compound, source, cell volume [Å³]
"ZnGa2Te4 (defect chalcopyrite, I-4, Z = 2, 298 K, structure assignment uncertain)", measured, 418.4
"Ba10(VO4)6F2 (apatite, P63/m, 42 atoms per cell)", measured, 741.9
"Nb4GaS8 (P-421m, Z = 4, 20 K, diffraction)", measured, 996.1
"BiP4HO12 (P-1, Z = 2, diffraction)", measured, 451.6
"CeH3CSO7 (P41, Z = 4, 293 K, diffraction)", measured, 576.1
"LaRu2P2 (ThCr2Si2-type tetragonal, I4/mmm, Z = 2, powder X-ray diffraction)", measured, 172.7
"CaCu3Ti4O12 (Im-3, Z = 2, experimental value in parentheses beside LDA result)", measured, 402.6
"Cs2ZrCl6 (Fm-3m, Z = 4, diffraction)", measured, 1134
"DyOCl (tetragonal PbFCl-type, P4/nmm, Z = 2, powder X-ray diffraction)", measured, 101.4
"Sb2Pd5 (P63cm, 42 atoms per cell, diffraction)", measured, 694.5
"TiSe2 (1T, P-3m1, Z = 1, powder X-ray diffraction)", measured, 65.2
"Ca3Si2Ni3 (Pnma, Z = 4, diffraction)", measured, 666.8
"CuSe (klockmannite, approximately B18 type, P63/mmc, 12 atoms per cell, subcell; superstructure a'=12a)", measured, 231.9
"YInO3 (P63cm, 30 atoms per cell, diffraction)", measured, 415.7
"Na4MoO5 (P-1, Z = 4, diffraction)", measured, 508.7
"Mg2P2O7 (P21/c, 44 atoms per cell, diffraction)", measured, 477